Computed values

Calculations on TiCr2B2 (I4/mmm, no. 139) with r2SCAN meta-GGA yield a density of states at the Fermi level of 0.36 per eV per atom.
In experiments on Mg0.75Fe0.25O (alloy, Fm-3m), the bulk modulus is 160 GPa (300 K, spin-crossover EOS refit). Calculations on Mg3FeO4 (P2_1/m, no. 11) with r²SCAN+U yield a volume scaling exponent of the magnetic moment of -0.01 and a bulk modulus −V(∂P/∂V) of 157 GPa.
Calculations on TiSi2 (010) (Cmcm)/TbN (100) (Fm-3m), coincidence cell 2 with r²SCAN+rVV10 (remark: this method failed a lab check: work of separation) yield a work of separation (WoS) of 1.61 J/m^2.
Calculations on Na3CeNp2S6 (C2/m, no. 12) with r2SCAN meta-GGA yield a formation energy from the elements of -1.99 eV atom⁻¹.
With r2SCAN meta-GGA, we obtain for a neutral P vacancy (site 4 of 8) in ordered In0.75Ga0.125Al0.125P (R3m, no. 160) (48-site supercell, all Δμ = 0 relative to the elemental phases) a ΔEf of 3.99 eV.
Calculations on TiPd6Zn5 (P2/m, no. 10) with r2SCAN meta-GGA yield a reflectance (λ = 450 nm) of 58 %, a reflectance (λ = 550 nm) of 59 %, a reflectance (λ = 633 nm) of 61 % and a reflectance (λ = 650 nm) of 61 %.
With r2SCAN meta-GGA, we obtain for SrCaGe (Pnma, no. 62) an a-axis hole mass mh,a of 0.40 m_e, a b-axis hole effective mass of 0.71 m_e and a mh* along c of 4.7 m_e.
With r2SCAN meta-GGA, we obtain for Sr3Au11 (Immm, no. 71) a density of states at the Fermi level of 0.24 per eV per atom.
Calculations on NaKTe (F-43m, no. 216) with SCAN0 yield a calculated minimum direct energy gap of 3.663 eV.
Calculations on Mg on Si's site next to interstitial K in alpha-quartz SiO2 (P3221) with PBE0 yield a pair binding energy (Mg_Si⁻ + K_i⁺ → (Mg_Si–K_i)⁰, isolated defects minus complex) of 1.83 eV and a pair binding energy (Mg_Si²⁻ + K_i⁺ → (Mg_Si–K_i)⁻, isolated defects minus complex) of 2.61 eV.
With GGA-PBEsol, we obtain for Pt2CuZn (Cmmm) a longitudinal wave velocity of the polycrystalline aggregate of 4.410 km s⁻¹, a transverse acoustic velocity vT in polycrystalline form of 2.099 km s⁻¹ and a Debye characteristic temperature from elastic data of 294.6 K.
With r²SCAN with spin–orbit coupling, we obtain for electrons in the conduction band of ZnInAlF6 (Imma, no. 74) a S (300 K, doping 1e+18 cm⁻³) of -607 μV K⁻¹, a S (300 K, doping 1e+19 cm⁻³) of -410 μV K⁻¹, a S (300 K, doping 1e+20 cm⁻³) of -220 μV K⁻¹ and a S (300 K, doping 1e+21 cm⁻³) of -84 μV K⁻¹.